Within r2SCAN meta-GGA, SrNi2In (space group No. 51) is found to have a logarithmic derivative of the magnetic moment with respect to volume of 3.23 and a bulk modulus under hydrostatic loading of 55.6 GPa.
MnAl2O4 spinel was studied in r2SCAN+U+rVV10, where its magnetization M equals 0.00 Bohr magnetons per atom.
Within DFT (PBEsol), Cs2SiAsP (space group No. 46) is found to have an atomic volume of 33.6 Å^3/atom.
Within SevenNet-0 (machine-learned potential), TiPtNiZn (space group No. 119) (remark: doubtful: it relaxed to a cell whose proportions differ from the given one's by over 8%) is found to have a lowest optical-branch frequency at the BZ center (negative for an imaginary mode) of 74.17 1/cm.
Within HSE06 hybrid DFT, PdRhIrO6 (space group P-31c) is found to have a calculated single-spin-channel band gap of 1.53 eV.
Within r2SCAN meta-GGA, Zr2RhIr (space group No. 6) is found to have a shortest Zr–Rh bond length of 2.70 Å and a shortest Zr–Ir bond length of 2.72 Å.
Within r2SCAN meta-GGA, TlCu(SeO4)2 (space group No. 148) is found to have a m*_DOS (electrons) of 9.1 m_0, a N_c at room temperature of 6.9e+20 cm^-3, a splitting between the lowest CB and the next like-spin CB of 0.07 eV, a ΔE from CBM to opposite-spin CBM of 3.13 eV, a valence-band hole effective mass of 3.1 m_0 and a valence band DOS mass of 7.5 m_0.
Within r2SCAN+rVV10, C11H8ClN3O (space group No. 2) is found to have an effective hole mass 9° away from the [111] direction of 3.0 m_0, an effective hole mass 17° away from the [1−10] direction of 7.9 m_0 and an effective hole mass 8° away from the [10−1] direction of 16 m_0.
Within PBEsol+DMFT, NiO2 (space group No. 186) (-1.5% biaxial strain in the (0001) plane) is found to have a largest local d moment surviving at long times in the paramagnet of 0.000 μ_B and a max. instantaneous d moment of 1.185 μ_B.
Within SCAN+rVV10, LaAgCdP2 (space group No. 156) is found to have an electron effective mass of 0.40 m_0.
YCuGe (space group No. 194) was studied in r2SCAN meta-GGA, where its bulk modulus B_0 equals 96 GPa.
Within RPA@r2SCAN, V4Pd (space group No. 139) is found to have an E_f of -0.12 eV atom⁻¹.
Within r2SCAN meta-GGA, Ta10Nb (space group No. 12) is found to have an elastic shear modulus of 62.9 GPa, a tensile modulus of 171 GPa, a Poisson's coefficient ν of 0.36, a ρ of 15.9 g/cm^3, a bulk modulus under hydrostatic loading of 200 GPa and an A_U of 0.06.
Cr on Ga's site in La2GaN3 (space group C2/c) was studied in r2SCAN with HSE06 band edges (remark: further charges may be stable), where its no-phonon line energy for hole trapping by the defect in charge state +2 equals 1.41 eV, its relaxation energy E_rel (hole capture, initial charge +2) equals 0.51 eV, its mean energy of the phonons coupled to hole capture by a centre of charge +2 equals 75 meV, its lower bound on the Huang–Rhys factor S for hole capture in charge state +2 equals 6.8, its classical barrier for nonradiative hole capture in charge state +2 equals 0.41 eV and its emission maximum assuming radiative hole capture by a center of charge +2 equals 0.91 eV.
Within r2SCAN meta-GGA, CaIrO3-type Al2O3 (space group No. 63) (remark: without LO-TO splitting) is found to have a highest optical phonon frequency at Γ of 783 1/cm. In experiments on Al2O3 (corundum, R-3c), the highest zone-centre phonon is 751 cm⁻¹ (ceramic, Raman backscattering).
Within r2SCAN meta-GGA, Hf2ZrP (space group Cmcm) is found to have a C11 of 204 GPa, a C12 of 89.4 GPa, a C13 of 131 GPa, a C22 of 243 GPa, a C23 of 72.2 GPa and a C33 of 207 GPa.
Within r2SCAN + SOC, PrCoAl4 (space group No. 51) (remark: The undoped crystal's own electrons and holes change the coefficient by 10 μV/K or more up to 10²¹ per cm³ at 300 K, up to 10²¹ at 600 K and up to 10²¹ at 900 K, and the second set's often at heavier doping and lower temperature too. Those values, of which some even have their sign reversed, hang on the overlap, and on giving electrons and holes the same relaxation time. In the DFT code and without spin-orbit coupling, HSE06 gives these bands no gap) is found to have a thermopower S (undoped, c direction, 300 K) of -9 μV/K, a thermopower S (undoped, c direction, 600 K) of -7 μV/K and a thermopower S (undoped, c direction, 900 K) of 1 μV/K.
Ba3SeS2 (space group No. 164) was studied in r2SCAN+rVV10, where its convex hull distance ΔE_hull equals 4 meV/atom, its cohesive energy per atom equals 5.02 eV atom⁻¹ and its ρ equals 4.55 g/cm^3.
Within r2SCAN+U+rVV10, NH4V(NH3)O(PO4) (space group No. 4) is found to have a mean V on-site force constant of 558 N/m, a mean P on-site force constant of 997 N/m, a mean O on-site force constant of 327 N/m, a mean N on-site force constant of 931 N/m and a mean H on-site force constant of 262 N/m.
a-Ga0.17As0.5Se0.33 was studied in r2SCAN+rVV10 (remark: a learned potential made the glass), where its electronic dielectric constant equals 10.4 and its static dielectric constant equals 16.3.
Within DFT (PBEsol), ordered Sn0.1Si0.9 (space group No. 44) (remark: doubtful: the gap is so narrow that the bands may be crossed or inverted) is found to have a calculated E_g of 0.10 eV.
A substitutional F impurity at the N site in Si2ON2 (space group No. 36) (in the growth that favours it most) was studied in r2SCAN with HSE06 band edges, where its defect formation energy at the valence band maximum (q = +2) equals -1.53 eV, its defect formation energy at the valence band maximum (q = +1) equals 1.28 eV, its defect formation energy at the valence band maximum (q = 0) equals 3.83 eV, its defect formation energy at the valence band maximum (q = -1) equals 8.26 eV, its defect formation energy at the valence band maximum (q = -2) equals 13.00 eV and its defect formation energy at the valence band maximum (q = -3) equals 20.34 eV.
KSb(NO3)F3 (space group No. 61) was studied in r2SCAN meta-GGA, where its calculated E_g equals 3.71 eV.
Within sX-LDA, Bi2Te3 (space group No. 160) is found to have a calculated minimum direct band gap of 0.514 eV. When Bi2Te3 (R-3m) is measured, the smallest direct gap is 0.18 eV.
Within r2SCAN+U, NiTeO2 (space group P1) is found to have a calculated E_g^dir of 1.95 eV and a calculated band gap including spin-orbit coupling of 1.68 eV.
Within HSE06 hybrid DFT, YU2N2S3 (space group I4/mmm) is found to have a calculated E_g of 0.00 eV.
Rb3BiSe3 (space group No. 198) was studied in r2SCAN+rVV10 shifted to the HSE06 gap, where its refractive index extrapolated to infinite wavelength equals 2.17, its high-frequency dielectric constant ε_∞ equals 4.69, its refractive index at 589 nm equals 2.35, its V-number equals 6.6, its optical absorption edge at 1 μm⁻¹ (direct transitions only) equals 2.89 eV and its calculated absorption threshold measured from the band-gap energy equals 0.00 eV.
Within r2SCAN+U+rVV10 shifted to the HSE06 gap, NaCa2TiCl8 (space group No. 10) is found to have a n (λ = 589 nm, E at 34° to c) of 1.75, a n (λ = 589 nm, E at 34° to a) of 1.77 and a refractive index n_b at 589 nm of 1.79.
Within r2SCAN + SOC, BaAgGaF6 (space group No. 149) is found to have a hole-band spin splitting of 0.00 meV and a SOC-induced conduction-band spin splitting of 0.00 meV.
W3Mo3Al2 (space group R32) was studied in r2SCAN meta-GGA, where its elastic shear modulus equals 141 GPa, its tensile modulus equals 357 GPa, its Poisson's coefficient ν equals 0.26, its ρ equals 12.2 g/cm^3, its bulk modulus under hydrostatic loading equals 251 GPa and its A_U equals 0.19.
NiAl(110) on Al2O3(100) (β-gallia structure) was studied in r2SCAN+rVV10 with HSE06 band edges, where its n-SBH equals 2.49 eV.
Within r2SCAN meta-GGA, Sr2HgP2 (space group No. 139) is found to have a magnetization M of 0.00 Bohr magnetons per atom.